Computed values

r2SCAN+rVV10 gives the (011) surface of Mg(OH)F [Pnma] a surface formation energy of 0.88 J m-2.
r²SCAN gives CaMg2WN4 [Pmn21] an average QTAIM atomic volume of Ca of 12.9 Å^3, an average QTAIM atomic volume of Mg of 5.4 Å^3, an average QTAIM atomic volume of W of 12.2 Å^3 and an average QTAIM atomic volume of N of 19.1 Å^3.
r2SCAN+U+rVV10 gives Ba1 Cl8 Mn1 Pb2 [P2/m] an electron DOS effective mass of 1.3 mₑ, an effective density of states at the conduction band edge at 300 K of 3.8e+19 per cm³, a spacing of the two lowest conduction bands in the spin channel of the CBM of 0.29 eV, a hole mass of 1.9 mₑ, a hole DOS effective mass of 2.2 mₑ and an effective density of states for holes at T = 300 K of 8e+19 per cm³.
HSE gives SrCu3Ge4O12 [Im-3] (+1% biaxial strain in the (001) plane) an atomic volume of 9.7 Å3/atom.
GGA-PBEsol predicts that TiCo4Pt [F-43m] has an elastic stiffness c44 of 92.72 GPa, a largest on-site spin moment of 1.428 Bohr magnetons, a MAE per atom (> 0 for easy axis) of 0.000 meV/atom, a MAE per unit volume (positive for easy-axis anisotropy) of 0.000 MJ/m³, an orbital moment of the most magnetic element of 0.051 Bohr magnetons and a Poisson's ratio (Hill) of 0.329.
HSE gives Ir1 O16 Ru7 [Immm] a CBM effective mass of 0.59 mₑ.
r²SCAN predicts that Au1 In2 Ti3 [P4/mmm] has a local magnetic moment on Au of 0.05 Bohr magnetons.
PET-OMat-S (machine-learned potential) predicts that CrIr7 [Fm-3m] has a B_0 of 311 GPa.
r²SCAN gives CdAlBSnO6 [R3] a CBM effective mass of 0.38 mₑ.
r²SCAN predicts that Fe1 Pt6 Zn1 [P4/mmm] has a DOS(E_F) (with SOC) of 0.75 per eV per atom and a cohesive energy with SOC of 4.94 eV/atom.
r²SCAN gives Al4 As2 O9 [Pbam] a static ε_r of 8.6.
In experiments on Ge1 O2 (rutile, P42/mnm), the band gap is 4.68 eV (10 K, optical absorption). r²SCAN gives Ge1 O2 [C2] a theoretical band gap E_g of 4.39 eV.
r2SCAN+U and HSE06 gives Cr5 O16 P4 [P-1] a static ε_r of 7.4.
PET-OMAD-S+D3(BJ) (machine-learned potential) gives B1 Br3 [P6_3/m] (under 2 GPa pressure) a lowest optical phonon frequency at Γ (imaginary shown as negative) of 44.40 1/cm.
r²SCAN predicts that Ag1 La2 Si1 [Amm2] has an interband imaginary permittivity ε″ at 3 eV of 8.8 and an interband imaginary permittivity ε″ at 5 eV of 8.2.
GGA-PBEsol gives Mg10SeSTe8 [C222] an atomic volume of 31.3 Å3/atom.
r²SCAN predicts that Li6TeS2 [I4/mmm] has an energy above the ground-state hull of 38 meV/atom, a cohesive energy of the solid of 3.33 eV/atom, a mass density of 2.43 g/cm3 and a DFT+SOC formation energy of -1.365 eV/atom.
HSE gives Fe2 H2 O1 S2 Sr2 [I4/mmm] a magnetic moment of 0.89 Bohr magnetons per atom.
r²SCAN gives Be1 Hg1 Te3 Zn1 [Imm2] (remark: without LO-TO splitting) a highest-frequency Γ mode without LO–TO splitting of 439 1/cm.
r²SCAN predicts that Ag5 F8 Rb1 [C2/m] has an EFG V_zz (Rb) of 2.41 ×10²¹ V/m², an EFG asymmetry parameter η at the Rb site of 0.48, an unsigned quadrupole coupling constant (QCC) of Rb of 7.78 MHz and a highest pure quadrupole resonance frequency of rubidium of 4.03 MHz.
r2SCAN+rVV10 shifted to the HSE06 gap gives Cl2 I1 K3 [P-3m1] a n_o(589 nm) of 1.65 and a real part of the refractive index for E ∥ c at 589 nm of 1.66.
GGA-PBEsol predicts that Ba1 F6 Sn1 [Fm-3m] has a lowest optical phonon frequency at Γ (imaginary shown as negative) of 13.25 1/cm, a relative permittivity ε_r (electronic contribution, averaged over directions) of 1.889, a static refractive index n(0) averaged over directions of 1.375 and a birefringence n_∥ − n_⊥ relative to the optic axis of 0.000.
r2SCAN shifted to the HSE06 gap gives Cd2PdO4 [Pbam] a n (E ∥ a, λ = 589 nm) of 2.76, a refractive index along the b axis at 589 nm of 2.65 and a real part of the refractive index for E ∥ c at 589 nm of 2.79.
r2SCAN + SOC gives Co5 Mo1 Ti6 [Cmmm] an anisotropy constant K of 0.010 MJ/m³, a magnetocrystalline anisotropy (MCA) of 0.0021 meV per magnetic atom and a spin-only saturation magnetization μ₀M_s of 0.22 T.
r²SCAN gives Sr2GaSn [P21/m] a B_0 of 35 GPa.
r²SCAN gives Cs1 K2 Lu1 Nb2 O8 [P-3] a B_0 of 47 GPa.
r2SCAN+rVV10 gives In3Te4 [P-3m1] a modulus of elasticity in shear of 6 GPa and an elastic modulus (E) of 18 GPa.
r²SCAN predicts that Co1 Ga1 Hf2 [P2_1/m] has a nearest-neighbour Co–Ga distance of 2.58 Å and a nearest-neighbour Hf–Co distance of 2.66 Å.
r2SCAN+rVV10 predicts that F2 O1 Ru1 [Immm] has an atomic volume of 11.9 Å3/atom.
r²SCAN predicts that Sr2Ni3N2 [Cmce] has an atomic volume of 17.3 Å3/atom.
r2SCAN+rVV10 gives Pm-3n Nb3Au(111) on P21/m V2O5(001) a minimum interfacial distance of 2.03 Å and an interfacial dipole shift of -3.32 eV.
r2SCAN with HSE06 band edges gives a V(B) center in B6 Ca2 O11 [P2_1/c] (4e site (0.2, 0.24, 0.31)) (remark: further charges may be stable) a (+3/+2) charge transition level above the VBM of 0.04 eV, a (+3/+2) charge transition level below the CBM of 7.48 eV, a (+2/+1) charge transition level above the VBM of 0.44 eV, a (+2/+1) charge transition level below the CBM of 7.08 eV, a (+1/0) charge transition level above the VBM of 1.92 eV and a donor ionization energy (+1/0) of 5.60 eV.